Computed values

B2HfNb (R-3m) by SevenNet-0 (machine-learned potential) → lowest zone-center optical phonon frequency (negative if imaginary) 151.1 cm^-1
Br5ClRb2Sn (I4mm) by HSE06 → theoretical band gap 2.18 eV
O4SnZr (P2/c) by r2SCAN+rVV10 → ΔHf -2.83 eV per atom
Au3Mg (P63/mmc) by r²SCAN → average volume per atom 17.3 A^3/atom; vs lab value: Au3Mg (Cmcm): volume 16.92 Å³/atom (diffraction)
Au3Bi2NaRb2 (P21/m) by r2SCAN+rVV10 → compression modulus 22 GPa
(0001) beta-tin(IV) nitride surface, 3.5 Å thin film by PBE → mean NN distance 2.037 Å, height difference between the highest and lowest nuclei in the film 3.041 Å, separation of the closest pair of atoms 2.023 Å
L12 InPt3 (Pm-3m) by PBE → average volume per atom 16.6 A^3/atom; vs lab value: volume 15.86 Å³/atom (diffraction)
FeMnNiPt (P3m1) by MACE-MPA-0 (machine-learned potential) → average volume per atom 12.6 A^3/atom
Mo2Te8TiW (Pm), atomically thin sheet, 2L by PBE+D3(BJ) → cleavage energy 0.70 J m-2
LiScGe2O6 (R3) by r²SCAN → ΔHf -2.33 eV per atom
GeNa2O4Pd (P4/nmm), spin-paired calculation by r²SCAN → average volume per atom 14.8 A^3/atom
lanthanum tantalate (LaTaO4) (I41/amd) by PBE → density 6.31 g/cm3, formation energy with respect to competing phases 54 meV per atom, energy of cohesion 7.33 eV per atom
Cr3Lu2O12 (R32), spin-paired calculation by r2SCAN+U → average volume per atom 18.8 A^3/atom
MnGeS2 (P4/mmm) by HSE06 → theoretical band gap 0.00 eV
PRu2SiTh (I4mm) by PBEsol → density 9.96 g/cm3, total DOS at the Fermi energy 0.51 per eV per atom
antiperovskite CSc3Sn by PET-OMAD-S (machine-learned potential) → longitudinal wave velocity of the polycrystalline aggregate 6.600 km/s, polycrystalline transverse sound velocity 4.111 km/s, Debye temperature from elastic constants 514.9 K
F7InKLu (Amm2) by r²SCAN → density 4.94 g/cm3, formation energy with respect to competing phases 20 meV per atom, energy of cohesion 4.89 eV per atom
GaGeHSr (P3m1) by PBEsol → theoretical smallest direct gap 0.430 eV
ScAlN2 (P3m1) by PBEsol (remark: doubtful) → hole effective mass (harmonic mean over directions) 7.816 m_0
Hf2KLuSe6 (Amm2) by PBE (remark: doubtful: the gap is so narrow that the bands may be inverted) → hole effective mass (harmonic mean over directions) 0.752 m_0
AlGaInO6Sc (R3) by MACE-MPA-0 (machine-learned potential) → lowest zone-center optical phonon frequency (negative if imaginary) 146.3 cm^-1
Hg17La2 (R-3m) by r²SCAN → average volume per atom 26.1 A^3/atom
O2PdRb2 (Immm) by r2SCAN+rVV10 → density 5.87 g/cm3, formation energy with respect to competing phases -69 meV per atom, energy of cohesion 3.54 eV per atom
Be3LiMgN3 (R-3m) by r²SCAN → density 2.82 g/cm3, formation energy with respect to competing phases 15 meV per atom, energy of cohesion 4.75 eV per atom
SnTe4ThTl2 (C2/m) by HSE06 → theoretical band gap 1.24 eV
BeLi2Si (P63/mmc) by PBE → average volume per atom 13.8 A^3/atom
Rh3Zn (Pm-3m) by PBE → density 11.07 g/cm3, formation energy with respect to competing phases 84 meV per atom, energy of cohesion 4.67 eV per atom, total DOS at the Fermi energy 1.24 per eV per atom
ordered Mg0.25Zn0.75O (Cc), -2% biaxial strain parallel to (001) by PBEsol → average volume per atom 11.6 A^3/atom
LiS2Sc (R-3m) by PBEsol → hole effective mass (harmonic mean over directions) 0.488 m_0
titanium(II) sulfide (TiS) (P-6m2) by PBEsol → mean Fermi velocity ⟨vF⟩ 2.294 10⁵ m/s
SZO (SrZrO3) (Pm-3m), same cell size and shape as SrTiO3 by PBEsol (remark: doubtful) → hole effective mass (harmonic mean over directions) 0.558 m_0
C2Zr3 (Fddd) by r²SCAN → density 6.28 g/cm3, energy of cohesion 7.35 eV per atom, total DOS at the Fermi energy 0.29 per eV per atom